Calculated properties

1L-ZrS3 on a Pt(111) electrode was studied in r2SCAN+rVV10, where its unrelaxed work of separation equals 1.07 J/m², its spacing equals 2.42 Å, its work function of the contact equals 5.85 eV and its change of vacuum level on adding the sheet equals -1.01 eV.
ScAlSe3 [R3m] was studied in r2SCAN+rVV10, where its shear modulus equals 24 GPa and its Young's modulus equals 60 GPa.
Within r2SCAN+rVV10 with HSE06 band edges, a cadmium-on-mercury antisite in ordered Hg0.25Cd0.75S [P-43m] (growth conditions giving the lowest defect formation energy) is found to have a formation energy with Fermi level at valence band top (charge +2) of 0.88 eV and a formation energy with Fermi level at valence band top (charge 0) of -0.09 eV.
Within HSE06, GeLiO5Ta [C2/c] is found to have a calculated band gap of 5.50 eV.
Ga2Ni [I4/mmm] was studied in r²SCAN, where its magnetic moment equals 0.00 μB per atom.
C12H8CoN8 [P-1] was studied in r2SCAN+rVV10, where its mean Bader charge (Co) equals 1.34 e, its mean Bader charge (C) equals 0.17 e, its mean Bader charge (N) equals -0.52 e and its mean Bader charge (H) equals 0.10 e.
Within r2SCAN + spin-orbit coupling, Co2PdPt [Cmmm] is found to have an orbital moments (spins along b, Co) of 0.096 μB.
double perovskite La2LiO6Ru was studied in PBEsol (remark: not the ground state), where its largest spin moment on one atom equals 1.863 μB. Experiment gives it an ordered moment of 2.2 μB (for Ru, give or take 0.2, by neutron diffraction).